Simulation summary

orthorhombic calcium lanthanum silver silicide CaLaAgSi3 in Fmmm, No. 69 by DFT (r2SCAN) => calcium electric field gradient (V_zz) -0.89 ×10²¹ V/m², η_Q(Ca) 0.27, abs(C_Q) for Ca 0.880 MHz, highest-frequency Ca NQR line 0.187 MHz, lanthanum electric field gradient (V_zz) -1.51 ×10²¹ V/m², η_Q(La) 0.40
cubic chromium fluoride CrF3 in Pm-3m, No. 221 by r2SCAN+U => total magnetic moment per atom 0.00 Bohr magnetons per atom
hexagonal MnCo3 intermetallic in P63/mmc, No. 194 by DFT (PBEsol) => total magnetic moment per atom 0.03 Bohr magnetons per atom [measured: Co0.75Mn0.25 (alloy, Fm-3m): saturation moment per atom = 0.5 μB (magnetisation)]
Fe3(PO4)2·8H2O in C2/m by r2SCAN+U+rVV10 => V/N 8.1 Å³/atom [measured: volume = 8.38 Å³/atom (diffraction)]
cubic diamond (C), S–S defect pair (S_C–S_C) by hybrid DFT (HSE06) => binding energy ((S_C-S_C)^{2+} from S_C^{+} + S_C^{+}, isolated defects minus complex) 0.21 eV, binding energy ((S_C-S_C)^{+} from S_C^{0} + S_C^{+}, isolated defects minus complex) 1.09 eV, binding energy ((S_C-S_C)^{0} from S_C^{0} + S_C^{0}, isolated defects minus complex) 1.64 eV, binding energy ((S_C-S_C)^{-} from S_C^{-} + S_C^{0}, isolated defects minus complex) 2.88 eV, binding energy ((S_C-S_C)^{2-} from S_C^{-} + S_C^{-}, isolated defects minus complex) 3.12 eV
hexagonal Sc2O2S in P63/mmc, No. 194, vacant S site, under the most favorable growth conditions for the defect by r2SCAN with HSE06 band edges (remark: further charges may be stable) => formation energy for E_F in the middle of the band gap 0.60 eV
C40 NbSi2 by DFT (r2SCAN) => mean linear expansion coefficient α at 1000 K 8.5 10⁻⁶/K, mean linear expansion coefficient α at 1300 K 8.6 10⁻⁶/K
Cd3Zn7Al4Se15 in Cm, neutral Cd vacancy, Cd-rich by DFT (r2SCAN) => formation enthalpy 0.81 eV
orthorhombic potassium lead vanadium oxide KPbVO4 in Pnma, No. 62 by DFT (r2SCAN) => energy above hull (E_hull) 0.0 meV atom⁻¹, cohesive energy of the solid 5.05 eV/atom, crystal density 5.32 g/cm3, formation energy with SOC -2.185 eV/atom
tetragonal Hf2TiAl intermetallic in P4/mmm, No. 123 by DFT (r2SCAN) => total magnetic moment per atom 0.00 Bohr magnetons per atom
Mg2Ag3Sn2 in Immm by DFT (r2SCAN) => elastic constant C44 19.9 GPa, elastic constant C55 26.8 GPa, elastic constant C66 16.3 GPa
monoclinic silver phosphide AgP2 in P21/c, No. 14, under biaxial strain of +1% in the (100) plane by DFT (r2SCAN) => energy difference ΔE with respect to the unstrained lattice 1.634 meV atom⁻¹, direction-averaged in-plane stress σ_ip (positive for tension) 1.363 GPa
orthorhombic Zr5Sn intermetallic in Cmmm, No. 65 by DFT (r2SCAN) => 4d-projected electron count per Zr site in the occupied bands 3.1, normalized first moment of the occupied Zr 4d projected density of states about E_F -1.42 eV, 5s-projected electron count per Sn site in the occupied bands 1.3, normalized first moment of the occupied Sn 5s projected density of states about E_F -8.08 eV, 5p-projected electron count per Sn site in the occupied bands 3.1, normalized first moment of the occupied Sn 5p projected density of states about E_F -2.87 eV
BaBPO5 in P3221 by DFT (r2SCAN) (remark: signs depend on the cell's orientation) => e11 component of the piezoelectric stress tensor 0.10 C/m², e14 component of the piezoelectric stress tensor 0.16 C/m²
monoclinic Cs6Au2ClF3 in C2/m, No. 12 by r2SCAN+rVV10 => V/N 32.5 Å³/atom
Zr6FeAl2/AlAs (001) stack by r2SCAN with HSE06 band edges (remark: this method failed its lab check) => n-type Schottky barrier 0.31 eV, p-type Schottky barrier 1.69 eV